{"formula": "RbUBe4P4", "sg": "P4/mmm", "xc": "DFT-r2SCAN", "density [g/cm³]": 4.71, "energy above competing phases [meV/atom]": 28, "cohesive energy [eV/atom]": 4.11}
{"formula": "ThAsBr", "sg": "Pmmn", "xc": "r2SCAN+rVV10", "holes' distance to the next band at their edge [eV]": 0.74, "electrons' least distance to the next band, among the states near their edge [eV]": 0.13, "holes' least distance to the next band, among the states near their edge [eV]": 0.64, "mean hole mass within the layers [mₑ]": 0.28}
{"formula": "rock-salt NbC", "sg": "Fm-3m", "case": "+1.5% uniaxial strain along [001], other dimensions held", "xc": "DFT-r2SCAN", "calculated band gap [eV]": 0.00, "expt.": "unstrained NbC (NaCl type, Fm-3m): band gap = 0 eV (a metal, no gap)"}
{"formula": "SrSi2O2N2", "sg": "Cmc21", "xc": "DFT-r2SCAN", "density [g/cm³]": 3.91, "energy above competing phases [meV/atom]": 25, "cohesive energy [eV/atom]": 6.03, "expt.": "SrSi2O2N2 (P1): density = 3.77 g/cm³ (Eu2+-activated phosphor)"}
{"formula": "RbGeCl3", "sg": "Pc", "xc": "r2SCAN+rVV10", "density [g/cm³]": 2.93, "energy above competing phases [meV/atom]": 20, "cohesive energy [eV/atom]": 3.31}
{"formula": "TiO(IO3)2", "sg": "Cmc21", "xc": "r2SCAN+rVV10", "density [g/cm³]": 4.66, "cohesive energy [eV/atom]": 3.99}
{"formula": "Pd2CuAl", "sg": "P4/mmm", "xc": "the RPA on formation and cohesion (on PBEsol's orbitals)", "formation energy by the RPA [eV per atom]": -0.66, "cohesive energy by the RPA [eV per atom]": 4.03}
{"formula": "InGaN2", "sg": "P3m1", "xc": "a calculation of effective masses (r2SCAN on HSE06's structure, without spin-orbit coupling)", "mean hole mass in r2SCAN [mₑ]": 1.36, "density-of-states mass of the electrons [mₑ]": 0.09, "electron mass in the lightest direction [mₑ]": 0.10, "electron mass in the heaviest direction [mₑ]": 0.10, "electrons' distance to the next band at their edge [eV]": 3.10, "density-of-states mass of the holes [mₑ]": 2.26}
{"formula": "GeSi2", "sg": "P3m1", "case": "-2.4% biaxial strain parallel to (11-20)", "xc": "PET-OMAD-S (machine-learned potential)", "lowest optical phonon at the zone centre (negative if imaginary) [cm⁻¹]": 63.01}
{"formula": "KCrOsO6", "sg": "Imma", "xc": "r2SCAN+rVV10", "density [g/cm³]": 5.18, "cohesive energy [eV/atom]": 4.97, "states at Fermi level [per eV per atom]": 0.423}
{"formula": "MgAgSn", "sg": "F-43m", "xc": "TPSS", "lowest optical phonon at the zone centre (negative if imaginary) [cm⁻¹]": 138.3}
{"formula": "PrOsC2", "sg": "Amm2", "xc": "PET-OMat", "rise of pressure for each kelvin at fixed volume and 300 K by a learned potential [MPa/K]": 0.14}
{"formula": "KCuMnTe2", "sg": "P4/nmm", "xc": "DFT-r2SCAN", "calculated band gap [eV]": 0.00, "expt.": "KCuMnTe2 (alloy, I4/mmm): band gap = 0.95 eV (diffuse reflectance at room temperature)"}
{"formula": "KCu2MoF6", "sg": "P312", "xc": "r2SCAN+U", "largest atomic moment [μB]": 1.74, "magnetisation [T]": 0.00, "lead of parallel spins over the best other order [meV per magnetic atom]": -6}
{"formula": "CrSeCl", "sg": "Pmmn", "xc": "DFT-r2SCAN", "density [g/cm³]": 4.08, "energy above competing phases [meV/atom]": 22, "cohesive energy [eV/atom]": 3.58}
{"formula": "MgZrNi4", "sg": "F-43m", "xc": "DFT-r2SCAN", "density [g/cm³]": 7.39, "energy above competing phases [meV/atom]": -36, "cohesive energy [eV/atom]": 4.72, "states at Fermi level [per eV per atom]": 0.49}